FeTi(PO4)2 [P21/m] / r2SCAN+U shifted to the HSE06 gap / theoretical onset–gap separation (E_onset − E_gap) 0.02 eV / photon energy hν at the 10 per micron onset of direct absorption 4.10 eV / direct optical absorption coefficient α at λ = 589 nm 0.00 per μm / theoretical maximum power conversion efficiency of a 0.5 μm thick solar cell from direct absorption 11.6 %
Y₂Au₅Al₈Si₂ [#65] / r²SCAN / wavelength at the reflectance minimum 480 nm / dip reflectivity R_dip 37 %
Sc₂(SO₃)₃ [#176] / r²SCAN / frequency of the highest polar LO mode 1131 1/cm
CsCuThSe₃ [#63] / r2SCAN+rVV10 / hull distance 0.0 meV atom⁻¹ / cohesive energy 4.79 eV per atom / crystallographic density Dx 6.11 g/cm³ / DFT+SOC formation energy -1.561 eV per atom
1T-HfS2 [P-3m1], at 2 GPa / evGW0@PBEsol / theoretical lowest direct bandgap 2.934 eV
(001) Zr₂CuGa₃ surface [#8] / r²SCAN / surface formation energy 1.6 J/m²
C₁₅H₁₇AuBrN₅ [#2] / r2SCAN+rVV10 / hull distance 218 meV atom⁻¹ / cohesive energy 4.77 eV per atom / crystallographic density Dx 2.19 g/cm³ / DFT+SOC formation energy -0.031 eV per atom
CaRhO₆Br [#149] / GGA-PBEsol / average volume per atom 12 Å3/atom
AlCrF₆ [#148], evaluated at temperature T = 600 K / r2SCAN+U / κL 7.5 W/(m·K) / lattice thermal conductivity κ_pure of isotopically pure material 7.5 W/(m·K) / lattice thermal conductivity including grain-boundary scattering (100 nm grains) 6.3 W/(m·K) / thermal diffusivity due to phonons 2.2 mm²/s / volumetric heat capacity at constant volume 3.43 MJ/(m³ K) / anharmonic linewidth/frequency (heat-capacity-weighted, %) 3.0
La₄AuIn₃ [#123] / r²SCAN / absorption cross section per particle volume (C_abs/V) for a small sphere immersed in water, 400 to 700 nm 20 μm²/μm³ / absorption cross section per particle volume (C_abs/V) for a small sphere immersed in water, 700 to 1350 nm 5.3 μm²/μm³
D024 TiPd3 [P63/mmc] / r²SCAN / average volume per atom 15 Å3/atom [measured: TiPd3 (Pm-3m): volume 13.94 Å³/atom (diffraction)]
BaAuO2 [P63/mmc] / r²SCAN / theoretical SOC-corrected band gap 0.00 eV
Rb2AuVS4 [Fddd] / r2SCAN+rVV10 / Vzz at the Rb nucleus -3.85 ×10²¹ V/m² / rubidium electric field gradient (EFG) asymmetry parameter 0.88 / Rb quadrupolar coupling magnitude 12.4 MHz / maximum rubidium nuclear quadrupole resonance (NQR) frequency 6.97 MHz / Vzz at the V nucleus 0.192 ×10²¹ V/m² / vanadium electric field gradient (EFG) asymmetry parameter 0.64
CoNiPt₄ [#123] / r²SCAN / modulus of rigidity 97.6 GPa / E-modulus 258 GPa / Poisson coefficient 0.32 / crystallographic density Dx 17.8 g/cm³ / B 241 GPa / universal anisotropy index (5G_V/GR + KV/KR − 6) 0.49
Zr₄AuInC₂ [#187] / r²SCAN / average volume per atom 18 Å3/atom
BaPt₄B [#191] / r²SCAN / modulus of rigidity 47.7 GPa / E-modulus 130 GPa / Poisson coefficient 0.37 / crystallographic density Dx 14.8 g/cm³ / B 160 GPa / universal anisotropy index (5G_V/GR + KV/KR − 6) 0.34
NaTl₃Pa₂Te₆ [#12] / r2SCAN+rVV10 / Te 5s electron count per atom (filled states) 1.7 / occupied Te 5s band center relative to the valence band maximum -10.81 eV / Te 5p electron count per atom (filled states) 4.4 / occupied Te 5p band center relative to the valence band maximum -2.31 eV
Ca4AsS2Cl [I4/mmm] / GGA-PBEsol (remark: without LO-TO splitting) / highest Γ-point phonon frequency 235 1/cm
MnRu₄Pb₃ [#139], ε_biax = +0.8% in the (001) plane / PBEsol+DMFT / largest long-lived d-shell local moment in the paramagnetic state 3.888 Bohr magnetons / largest equal-time local magnetic moment of any d shell 4.006 Bohr magnetons
GaAl₄N₂P₃ [#119], ε_biax = -2.4% in the (001) plane / r²SCAN / a-axis length 3.491 angstrom / cell length c 25.26 angstrom / crystallographic density Dx 3.221 g/cm³ / ⟨dNN⟩ 2.103 angstrom / shortest Ga–neighbor distance in the first coordination shell 2.274 angstrom / longest Ga–X distance (X = first-shell neighbor) 2.274 angstrom
Ba₃Pd₃Cu [#12] / r²SCAN / Vzz at the Cu nucleus 4.10 ×10²¹ V/m² / copper electric field gradient (EFG) asymmetry parameter 0.22 / Cu quadrupolar coupling magnitude 21.8 MHz / maximum copper nuclear quadrupole resonance (NQR) frequency 11.0 MHz
interface of GaPSb (Sb content 31.25%) with In₀.₁₂₅Ga₀.₈₇₅As₀.₆₂₅P₀.₃₇₅ (substrate: GaAs(110)) / HSE06 + spin-orbit coupling / ΔEc (second layer relative to the first layer) -0.293 eV / ΔEv (first layer relative to the second layer) 0.297 eV / theoretical band gap of the first layer 1.477 eV / theoretical band gap of the second layer 1.481 eV
Bi2O3 [R-3c] / r²SCAN / me* (DOS) 4.5 m_0 / effective density of states at the conduction band edge at room temperature 2.4e+20 cm^-3 / energy separation to the next conduction band 0.06 eV / mh* 1.2 m_0 / valence-band density-of-states effective mass 1.5 m_0 / effective density of states at the valence band edge at room temperature 4.6e+19 cm^-3
BP(110)–TaSi₂ interface / r²SCAN / interface energy E_int 2.25 J/m²